DFT results

Calculations on Ge1 P2 Si1 (P3m1, No. 156) with HSE06 yield a computed direct band gap of 2.34 eV. Calculations on Sr4Cu2Ti2O11 (I4/mmm) with r2SCAN yield a ΔHf of -2.61 eV per atom. Calculations on B2 F7 Na1 (C2, No. 5) with r2SCAN yield an average volume per atom of 13.7 Å^3/atom. With r2SCAN, we obtain for O5 Pb3 Te1 (Cmc2₁, No. 36) a computed bandgap of 2.85 eV. With r2SCAN+rVV10, we obtain for As1 Mg3 Sb1 (R3m, No. 160) a calculated density of 3.40 g/cm^3, an E_hull (compound itself excluded from the hull) of 28 meV/atom and a cohesion energy of 2.87 eV per atom. Calculations on perovskite KCoF3 (Pm-3m) (double counting: following, kelvin: 600) with PBEsol+DMFT at 600 K yield a share of the density of states projected onto magnetic ions at the poorer gap edge in dynamical mean-field theory (0 if there is no gap or a wide band sets it) of 96 % and a mean persistent Co moment (DMFT) of 2.9 μB. With SCAN, we obtain for L12 Pt₃Sn (pressure: 6 GPa) an average volume per atom of 15.4 Å^3/atom. In experiments on Pt3Sn (Pm-3m) at ambient pressure, the volume is 16.00 Å³/atom (diffraction). With r2SCAN+rVV10, we obtain for As2 Bi1 Cs1 Zn4 (P4/mmm, No. 123) a K0 of 36 GPa. With r2SCAN, we obtain for As3 F10 Na1 (P6₃, No. 173) a high-frequency dielectric constant ε∞ of 2.24, a minimum optical phonon frequency at q = 0 of 41 cm-1, a highest Γ-point phonon frequency including LO–TO splitting of 684 cm-1 and an average frequency of the IR-active modes of 102 cm-1. With PBEsol, we obtain for WC-type hafnium monosulfide a calculated density of 10.54 g/cm^3, a mean distance to the closest neighbouring atom of 2.579 Å, a lattice parameter a of 3.354 Å, a lattice parameter c of 3.406 Å and a mean bond length between the Hf site and its 6 nearest neighbours of 2.579 Å. In the lab, HfS (P-6m2) shows a = 3.375, c = 3.435 Å (hexagonal). With PET-OMAD-S (machine-learned potential), we obtain for rock-salt zirconium monocarbide (pressure: 3 GPa) a Hill-averaged shear modulus GH of 142.8 GPa, a modulus of elasticity (Hill average) of 354.6 GPa, a stiffness matrix element C11 of 507.0 GPa, a stiffness matrix element C12 of 90.07 GPa, a stiffness matrix element C44 of 110.3 GPa and a VRH Poisson's ratio of 0.242. Experiment gives ZrC (B1, Fm-3m) at ambient pressure a shear modulus of 178 GPa (300 K). Experiment gives ZrC (Fm-3m) at ambient pressure a C11 of 470 GPa (roughly, at room temperature, from phonon dispersion curves) and a C44 of 160 GPa (roughly, at room temperature, from phonon dispersion curves). Experiment gives ZrC (cubic, Fm-3m) at ambient pressure a Young's modulus of 407 GPa (polycrystal, 293 K) and a Poisson's ratio of 0.196 (polycrystal, 293 K). Experiment gives ZrC (rock salt, Fm-3m) at ambient pressure a C12 of 98.7 GPa (single crystal). With PBEsol, we obtain for N2 Si1 Ta1 (P3m1, No. 156) a θD from elastic constants of 575.3 K. Calculations on Pt1 Se4 Sn1 (C2/m, No. 12) (spin polarisation off) with r2SCAN+rVV10 yield a calculated density of 7.19 g/cm^3 and a cohesion energy of 3.85 eV per atom.